{"compound": "monoclinic ordered ZnAl₁.₅Ga₀.₅Te₄", "space_group": "C2", "method": "PBEsol", "V/N [Å³/atom]": 29.8}
{"compound": "hexagonal SrCu₂Ga", "space_group": "P6₃/mmc", "method": "r2SCAN", "V/N [Å³/atom]": 20.7, "measured": "SrCu2Ga (R-3m): volume = 20.96 Å³/atom (diffraction)"}
{"compound": "monoclinic Y₂CrO₆", "space_group": "C2/c", "method": "r2SCAN", "V/N [Å³/atom]": 12.3}
{"compound": "orthorhombic ordered Ga₀.₇₅Al₀.₂₅As₀.₅Sb₀.₅", "space_group": "Pmm2", "system": "(100) in-plane biaxial strain of -0.8%", "method": "HSE06", "V/N [Å³/atom]": 25.6}